Compound; Symmetry; Case; expt.; Theory; Remark; Result
HfAu₄; No. 87; -; -; DFT-LDA; -; density of electronic states g(E) within roughly 0.2 eV on either side of the Fermi level 0.266 states/eV per atom
NbIrTiAl; No. 216; -; -; hybrid DFT (HSE06); not the ground state; "density of electronic states g(E) within roughly 0.2 eV on either side of the Fermi level 0.070 states/eV per atom; spin polarization near the Fermi level 74.99 %; Voigt–Reuss–Hill shear modulus 101.8 GPa; Young's modulus E in the Hill approximation 260.4 GPa; single-crystal elastic constant C11 306.2 GPa; single-crystal elastic constant C12 141.1 GPa"
CaCuSb; No. 194; fixed CaCuAs cell; -; r2SCAN+D3(BJ); -; density of electronic states g(E) within roughly 0.2 eV on either side of the Fermi level 0.193 states/eV per atom
Ti₂TaBi; -; slab model of the (110) surface, t ≈ 12 Å, outermost Bi atoms replaced with Sb; -; SOGGA; -; density of electronic states g(E) within roughly 0.2 eV on either side of the Fermi level 0.868 states/eV per atom
Nb₅Cu₃; No. 123; -; -; DFT-LDA; -; density of electronic states g(E) within roughly 0.2 eV on either side of the Fermi level 0.876 states/eV per atom
LaRh₂B₂O; No. 139; -; -; r2SCAN+D3(BJ)-ATM; -; density of electronic states g(E) within roughly 0.2 eV on either side of the Fermi level 0.336 states/eV per atom
Nb3Mo3PbGe; R3; +1% uniaxial strain along [0001]; -; DFT (r2SCAN); -; "density of electronic states g(E) within roughly 0.2 eV on either side of the Fermi level 0.422 states/eV per atom; strain energy 1.119 meV atom⁻¹; uniaxial stress (+ tensile, − compressive) 2.098 GPa"
Ca₂Cd₃Cu₂; No. 12; (001) biaxial strain, ε_∥ = +1.6%, ε_⊥ = 0; -; DFT (r2SCAN); -; "density of electronic states g(E) within roughly 0.2 eV on either side of the Fermi level 0.447 states/eV per atom; strain energy 3.612 meV atom⁻¹; average in-plane stress (σ_xx + σ_yy)/2 (tensile > 0) 1.711 GPa"
In2SnPb; I-4m2; -; -; DFT (PBEsol); -; density of electronic states g(E) within roughly 0.2 eV on either side of the Fermi level 0.535 states/eV per atom
FeSi; No. 14; -; -; MS2; -; "density of electronic states g(E) within roughly 0.2 eV on either side of the Fermi level 0.409 states/eV per atom; spin polarization near the Fermi level -21.44 %; largest on-site spin moment 0.990 μ_B"
Pb2Si2CGe3; Cmm2; on the lattice of Sn2Si2CGe3; -; DFT-LDA; -; density of electronic states g(E) within roughly 0.2 eV on either side of the Fermi level 0.252 states/eV per atom
CaMn₂As₂; No. 164; +2% equibiaxial strain in (0001); -; r2SCAN+SOC; not the ground state; "density of electronic states g(E) within roughly 0.2 eV on either side of the Fermi level 0.243 states/eV per atom; largest on-site spin moment 4.391 μ_B; maximum absolute local orbital moment 0.005 μ_B"
Hf4IrAu; P4/mmm; -; -; DFT (r2SCAN); -; density of electronic states g(E) within roughly 0.2 eV on either side of the Fermi level 0.492 states/eV per atom
WMn₂Ge; No. 123; (001) biaxial strain, ε_∥ = +2.25%, ε_⊥ = 0; -; DFT (PBEsol); -; "density of electronic states g(E) within roughly 0.2 eV on either side of the Fermi level 0.483 states/eV per atom; average Fermi velocity 3.182 10⁵ m/s; strain energy 22.27 meV atom⁻¹; average in-plane stress (σ_xx + σ_yy)/2 (tensile > 0) 12.27 GPa"
Zn₂In₂GaGe; No. 1; +1.6% equibiaxial strain in (001); -; MS-B86bl; -; density of electronic states g(E) within roughly 0.2 eV on either side of the Fermi level 0.336 states/eV per atom
VPd₂Cu(110) surface; No. 123; t_film = 9.6 Å; -; hybrid DFT (HSE06); -; density of electronic states g(E) within roughly 0.2 eV on either side of the Fermi level 0.595 states/eV per atom
B₅N₄Sb; No. 44; fixed B₅N₄As cell; -; DFT (r2SCAN); -; density of electronic states g(E) within roughly 0.2 eV on either side of the Fermi level 0.099 states/eV per atom
GdIr2Ga2; I4/mmm; +2% uniaxial strain along [001]; -; MS-B86bl; -; "density of electronic states g(E) within roughly 0.2 eV on either side of the Fermi level 0.511 states/eV per atom; spin polarization near the Fermi level -8.43 %; largest on-site spin moment 6.893 μ_B; strain energy 2.547 meV atom⁻¹; uniaxial stress (+ tensile, − compressive) 2.255 GPa"
NiCu3Ag2; P-3m1; -; -; DFT (r2SCAN); -; density of electronic states g(E) within roughly 0.2 eV on either side of the Fermi level 0.446 states/eV per atom
V₄Pt₃Co; No. 123; -; -; DFT (r2SCAN); -; density of electronic states g(E) within roughly 0.2 eV on either side of the Fermi level 1.332 states/eV per atom
ScV₂; No. 191; +3% equibiaxial strain in (0001); -; DFT (PBEsol); -; "density of electronic states g(E) within roughly 0.2 eV on either side of the Fermi level 1.084 states/eV per atom; average Fermi velocity 2.601 10⁵ m/s; strain energy 20.97 meV atom⁻¹; average in-plane stress (σ_xx + σ_yy)/2 (tensile > 0) 6.958 GPa"
Ba4Zn2Al; R-3m; -; -; mBEEF; -; density of electronic states g(E) within roughly 0.2 eV on either side of the Fermi level 0.847 states/eV per atom
CsNa₂Bi; No. 59; -; -; DFT-LDA; -; density of electronic states g(E) within roughly 0.2 eV on either side of the Fermi level 0.170 states/eV per atom
TiPd₂(001) surface; No. 139; t_film = 17.2 Å; -; BEEF-vdW; -; density of electronic states g(E) within roughly 0.2 eV on either side of the Fermi level 0.875 states/eV per atom
TiHfIr₂; No. 123; fixed ScHfIr₂ cell; -; DFT-LDA; -; "density of electronic states g(E) within roughly 0.2 eV on either side of the Fermi level 0.968 states/eV per atom; average Fermi velocity 2.803 10⁵ m/s"
BaSrAu4; Immm; -; -; BEEF-vdW; -; density of electronic states g(E) within roughly 0.2 eV on either side of the Fermi level 0.295 states/eV per atom
Ni₃PtCu; No. 160; under 2.5 GPa pressure; -; DFT (r2SCAN); -; "density of electronic states g(E) within roughly 0.2 eV on either side of the Fermi level 0.875 states/eV per atom; spin polarization near the Fermi level -64.53 %; largest on-site spin moment 0.870 μ_B"
VNb2CN2; I4/mmm; -; -; GAM; -; density of electronic states g(E) within roughly 0.2 eV on either side of the Fermi level 0.538 states/eV per atom
BaMn₂Ge₂; No. 139; -; ordered moment 3.66 μB (for Mn, 2 K, neutron powder diffraction); DFT-LDA; -; "density of electronic states g(E) within roughly 0.2 eV on either side of the Fermi level 0.623 states/eV per atom; spin polarization near the Fermi level -51.14 %; largest on-site spin moment 1.994 μ_B; magnetocrystalline anisotropy energy (MAE, easy axis positive) 0.352 meV atom⁻¹; MAE per unit volume (positive for easy-axis anisotropy) 2.890 MJ/m³; M_orb for the most magnetic atomic species 0.052 μ_B"
LaRuVSi₂; No. 119; -; -; DFT (PBEsol); -; "density of electronic states g(E) within roughly 0.2 eV on either side of the Fermi level 0.806 states/eV per atom; spin polarization near the Fermi level 62.72 %; Voigt–Reuss–Hill shear modulus 40.97 GPa; Young's modulus E in the Hill approximation 111.4 GPa; single-crystal elastic constant C11 178.4 GPa; single-crystal elastic constant C12 116.4 GPa"
Sr₂Au₃Al₆(101̄0) surface; No. 189; t_film = 20.6 Å; -; SG4; -; density of electronic states g(E) within roughly 0.2 eV on either side of the Fermi level 0.473 states/eV per atom
ScCuIn; F-43m; -; -; HSE12s; -; "density of electronic states g(E) within roughly 0.2 eV on either side of the Fermi level 0.855 states/eV per atom; average Fermi velocity 3.664 10⁵ m/s"